Calculated properties

half-Heusler RuNbSb | GGA-PBEsol (remark: without LO-TO splitting) | highest zone-center phonon 233 cm-1
Be (P6₃/mmc), +0.75% biaxial strain in the (10-10) plane | r²SCAN | volume 8.0 Å³/atom [observed: unstrained Be (P63/mmc): volume = 8.11 Å³/atom (diffraction)]
SnSi₃C₄ (P3m1), In dopant on a Si site (site 1 of 3), under -1.5% of biaxial strain in the (0001) plane (on the ordered crystal's own axes), 8.33% In | GGA-PBEsol | lattice constant a 3.147 Å | lattice constant c 10.74 Å | mean distance from the doped site to its 4 nearest neighbours 2.118 Å | change in volume per atom 1.425 %
magnesium zinc oxide (MgZn₂O₃), film, in (010) orientation,, about 15 Å thick ({110} on the underlying cubic axes), with Co for the outermost Zn | GGA-PBE | magnetic moment 0.33 μB/atom
hafnium niobium carbide (HfNbC₂) (P-3m1) | r²SCAN | lowest optical phonon at the zone centre (negative if imaginary) 50.71 cm⁻¹
TaNb2Te2 (I4/mmm) | r²SCAN+rVV10 | spin polarisation of the current, negative for the minority spin 0.0 % | root-mean-square Fermi velocity 5.73 10⁵ m/s | lowest plasma frequency of any direction 1.66 eV | resistivity times mean free path 17.6 10⁻¹⁶ Ω m² | resistivity times mean free path, along the best axis 12.6 10⁻¹⁶ Ω m² | resistivity times mean free path, along the worst axis 83.7 10⁻¹⁶ Ω m²
LaNiSnH2 (P63/mmc) | r²SCAN+rVV10 | spin polarisation of the current, negative for the minority spin 0.0 % | root-mean-square Fermi velocity 5.03 10⁵ m/s | lowest plasma frequency of any direction 3.25 eV | resistivity times mean free path 17.9 10⁻¹⁶ Ω m² | resistivity times mean free path, along the best axis 12.4 10⁻¹⁶ Ω m² | resistivity times mean free path, along the worst axis 23.0 10⁻¹⁶ Ω m²
thallium tin iodide (Tl₂SnI₄) (Pbam) | HSE06 with spin-orbit coupling | computed band gap 2.34 eV
WVC2 (P-6m2) | GGA-PBEsol | resistivity times mean free path, ρλ (mean over directions) 9.788 10⁻¹⁶ Ω m² | resistivity times mean free path, ρλ (in the basal plane) 8.539 10⁻¹⁶ Ω m² | resistivity times mean free path, ρλ (along c) 13.83 10⁻¹⁶ Ω m² | Poisson's ratio (Hill average) 0.250 | longitudinal speed of sound in a polycrystal 7.532 km/s | transverse speed of sound in a polycrystal 4.349 km/s
gallium chromium vanadium oxide (GaCrV₂O₆) (R3), start: r²SCAN | G0W0@r²SCAN | splitting of the conduction edge between the spins by G0W0 from r2SCAN 1.33 eV | splitting of the valence edge between the spins by G0W0 from r2SCAN 1.44 eV
HfV2B6 (R-3m) | TPSS (remark: doubtful: it includes the strain energy of another functional's geometry) | formation energy -0.80 eV/atom
barium zirconium oxide (Ba₃ZrO₅) (P4/mmm), element: O, temperature: 1200, vacancies: 2 | PET-MAD corrected by r²SCAN, by classical dynamics | activation energy of O's diffusion with 2% of its sites empty, in dynamics under a potential corrected by DFT 0.82 eV
ZrLi intermetallic (Pm-3m) | GGA-PBEsol | electron-phonon coupling constant λ 0.595 | electrons' mean free path at 300 K 3.152 nm
cadmium tin antimonide (CdSnSb₂) (Pmc2₁) | r²SCAN+rVV10 | formation energy -0.03 eV/atom
holmium rhodium silicide (HoRhSi₃) (I4mm) | r²SCAN | density 7.01 g/cm³ | energy above competing phases 22 meV/atom | states at Fermi level 0.28 per eV per atom
Al2NbRu3 (P4/mmm) | PET-OMAD-S (machine-learned potential) | lowest optical phonon at the zone centre (negative if imaginary) 111.9 cm⁻¹
titanium germanide (TiGe₃) (I4/mmm) | PET-OMat-S (machine-learned potential) | lowest optical phonon at the zone centre (negative if imaginary) 13.50 cm⁻¹
platinum selenide (PtSe₂), 2D sheet, -0.5% uniaxial strain in its plane, at right angles to a shortest lattice vector | GFN1-xTB (tight binding) | lowest optical phonon at the zone centre (negative if imaginary) 145.1 cm⁻¹
NF₈Br (Cm) | HSE | computed least direct gap 5.68 eV
U₂Cr intermetallic (P6/mmm) | r²SCAN | formation energy 0.10 eV/atom
calcium iridium zinc hydride (CaIrZnH₆) (F-43m) | r²SCAN | density 5.82 g/cm³ | energy above competing phases 187 meV/atom | cohesive energy 3.01 eV/atom | states at Fermi level 0.11 per eV per atom
wurtzite BP (P63mc), at 8 GPa | GGA-PBEsol | lattice constant a 3.133 Å | lattice constant c 5.201 Å | density 3.138 g/cm³ | mean distance to the nearest neighbour 1.924 Å | shortest distance from B to its first shell of neighbours 1.924 Å | longest distance from B to its first shell of neighbours 1.944 Å [observed: BP (diamond-like, F-43m) at ambient pressure: density = 2.966 g/cm³]
PbNa₃Sb₃Te₇ (R3) | r²SCAN+rVV10 | density 5.77 g/cm³ | energy above competing phases 5 meV/atom | cohesive energy 2.84 eV/atom
Zn₂Na₂AsP (P-6m2) | HSE | volume 21.2 Å³/atom